Al2 As1 Ga1 P2 (space group P3m1, trigonal); DFT-PBEsol; mean atomic volume 21 Å3/atom
Cs2AgSbCl6 double perovskite, +1.2% equibiaxial strain in (111); WC; mean atomic volume 29 Å3/atom [observed: unstrained Cs2AgSbCl6 (Fm-3m): volume 30.32 Å³/atom (213 K, diffraction)]